Q: What does evGW0@r2SCAN give for LiCuBi2O2S2 (space group P-4m2)?
A: The calculated E_g^dir is 1.462 eV and the median optical transition energy is 5.442 eV.

Q: What does HSE06 give for monoclinic CsGaTe2 (space group No. 5)?
A: The calculated E_g^dir is 2.420 eV.

Q: What does HSE06 give for orthorhombic ordered KCuSe0.25S0.75 (space group No. 44) (+1.2% (010) biaxial strain)?
A: The calculated E_g^dir is 1.458 eV, the total energy per atom referenced to zero strain is 2.559 meV per atom and the direction-averaged in-plane stress σ_ip (positive for tension) is 1.485 GPa.

Task: estimate the PBE0-1/3 result for LaScTa2O8 (space group C2) (on the lattice of LaLuTa2O8).
Answer: calculated E_g^dir 7.060 eV

Q: What does RS-DDH give for trigonal BeZnSe2 (space group No. 156) (-4.5% axial strain in the [0001] direction)?
A: The calculated E_g^dir is 3.644 eV.

Task: estimate the HISS result for trigonal Sn2GeS2Se4 (space group No. 156).
Answer: calculated E_g^dir 1.258 eV

Q: What does MS-B86bl give for orthorhombic ordered SrAuAs0.75P0.25 (space group No. 44) (-1% (001) biaxial strain)?
A: The calculated E_g^dir is 0.415 eV.

Task: estimate the LAK result for tetragonal AgHg2GaSe4 (space group No. 121).
Answer: calculated E_g^dir 0.291 eV

Task: estimate the HSE06 result for orthorhombic Ag3Zn6Ga2BO12 (space group No. 23) (+2.25% (010) biaxial strain).
Answer: calculated E_g^dir 1.696 eV

Task: estimate the WC result for monoclinic Ga2AlP3 (space group No. 8) (pressure: 4 GPa).
Answer: calculated E_g^dir 1.557 eV

Q: What does evGW0@r2SCAN give for La2SnBr2 (space group P-3m1)?
A: The calculated E_g^dir is 0.828 eV.

Experimentally, MgZn3O4 (alloy, P63mc) has a band gap of 3.83 eV (film, optical absorption).
Task: estimate the HSE06 result for MgZn3O4 (space group Cmmm) (-3.6% uniaxial strain along [100]).
Answer: calculated E_g^dir 3.193 eV

Task: estimate the PBEsol result for Ga3GeCN3 (space group Pm) (on the lattice of Ga3SiCN3).
Answer: calculated E_g^dir 2.279 eV

In experiments on ZrO2 (monoclinic, P21/c), the smallest direct gap is 5.3 eV (electron energy loss spectroscopy).
Task: estimate the PBEsol result for monoclinic zirconia (space group No. 12).
Answer: calculated E_g^dir 4.644 eV

Task: estimate the r2SCAN result for orthorhombic Ga2STe2 (space group No. 44).
Answer: calculated E_g^dir 1.919 eV

Task: estimate the WC result for the (11-20) surface plane of rhombohedral Ga5N2As2Sb (space group No. 160) (3.7 Å thick film).
Answer: calculated E_g^dir 1.789 eV